Calculations on LaWO3 (Pnma, no. 62) with r2SCAN+U yield a ρ_calc of 9.12 g/cm³ and an energy above the lowest-energy combination of other phases of 176 meV/atom.

With r²SCAN, we obtain for Ti2CS (P6_3/mmc, no. 194) a V/N of 12.5 Å³ per atom. Experiment gives Ti2CS (P63/mmc) a volume of 12.49 Å³/atom (diffraction).

With GLLB-SC, we obtain for BAlN2 (R-3m, no. 166) a theoretical min. direct gap of 5.445 eV.

Calculations on Pd2CuAu (P3m1, no. 156) (with the lattice vectors of Pd2CuIn) with WC yield an average Fermi velocity of 3.520 10⁵ m/s.

With G0W0 from r2SCAN (with r2SCAN's spin-orbit coupling added), we obtain for KBa4Bi3O (I4/mcm, no. 140) a theoretical lowest direct G₀W₀ quasiparticle gap including SOC of 1.54 eV and a theoretical difference between the direct and fundamental band gaps (G0W0+SOC) of 0.10 eV.

With r2SCAN+rVV10, we obtain for magnesium bromide chloride (P3m1, no. 156) a heat of formation of -1.96 eV per atom.

Calculations on sodium yttrium sulfide (R-3m, no. 166) with GGA-PBEsol yield a VRH shear modulus G of 31.89 GPa, a VRH Young's modulus of 78.55 GPa, an elastic stiffness constant C11 of 111.2 GPa, an elastic stiffness constant C12 of 29.12 GPa, an elastic stiffness constant C13 of 25.32 GPa and an elastic stiffness constant C33 of 69.09 GPa.

With DFT-LDA, we obtain for distrontium silicide (Pnma, no. 62) a V/N of 30.8 Å³ per atom. As measured, Sr2Si (Pnma) has a volume of 33.35 Å³/atom (diffraction).

With r2SCAN, for the best-conducting or the mean polarisation, we obtain for HfNbB4 (P6/mmm) (remark: above a zero of ε1 at 2.56 eV that is too damped to count) a lowest plasmon energy for the electric field along the most conductive direction or averaged over directions of 22.61 eV.

Calculations on K4IrO4 (C2/m) with r²SCAN yield a ρ_calc of 4.02 g/cm³ and a cohesive energy of 3.83 eV per atom.

Calculations on Ti2Co4SnSi (R-3m) with r²SCAN yield a ρ_calc of 7.77 g/cm³, an energy above the lowest-energy combination of other phases of 21 meV/atom, a cohesive energy of 5.03 eV per atom and a N(E_F) of 0.21 per eV per atom.

With r²SCAN, we obtain for BaMg2F6 (Fm-3m, no. 225) a V/N of 13.9 Å³ per atom.

With r2SCAN+rVV10, we obtain for RaAg2SnTe4 (I222, no. 23) a V/N of 34.7 Å³ per atom.

With GGA-PBE, we obtain for the (11-20) surface plane of bismuth antimonide (R3m, no. 160) (11.1 Å thick film) a surface ionization potential (IP) of 4.32 eV.

With r2SCAN+rVV10, we obtain for HfSnTe4 (Cmc2_1, no. 36) a V/N of 31.7 Å³ per atom.

Calculations on Hf3AuN (Pm-3m, no. 221) with GGA-PBE yield a heat of formation of -0.91 eV per atom.

Calculations on Ca2Co2AlC (Immm) with r²SCAN yield a V/N of 17.8 Å³ per atom.

Calculations on tetragonal potassium chromium trifluoride with r2SCAN+rVV10 yield a V/N of 14.3 Å³ per atom. As measured, KCrF3 (I4/mcm) has a volume of 14.69 Å³/atom (diffraction).

With PET-OMAD-S (machine-learned potential), we obtain for Sc4Bi3Sb (Pm-3m, no. 221) a VRH shear modulus G of 35.65 GPa, a VRH Young's modulus of 90.03 GPa, a highest Γ-point phonon frequency of the simulation cell of 201.5 cm⁻¹, a ΔH_mix relative to ScSb (Fm-3m) and ScBi (Fm-3m) of 2.028 meV/atom, a Poisson's ratio (Hill) of 0.263 and a polycrystalline longitudinal elastic wave velocity v_l of 3.841 km/s.

With HSE06@PBE, we obtain for a two-dimensional structure of 3R-tungsten disulfide (4 ML) a theoretical energy gap of 1.51 eV. In the lab, WS2 (R3m) shows an optical gap of 2.02 eV (film, 1 layer, photoluminescence band centre).

With r²SCAN, we obtain for iron germanium sulfide (P-42m, no. 111) a V/N of 20.5 Å³ per atom.

With r2SCAN+rVV10, we obtain for SiAs (P63/mmc) a V/N of 22.7 Å³ per atom.

Calculations on RbLiSe (P4/nmm) with r²SCAN yield a hole eff. mass (directional harmonic avg.) of 0.949 m₀.

With r2SCAN+rVV10, we obtain for Na2PdCl5 (C2/m) a modulus of the electron spin polarization P(E_F) of 3 %.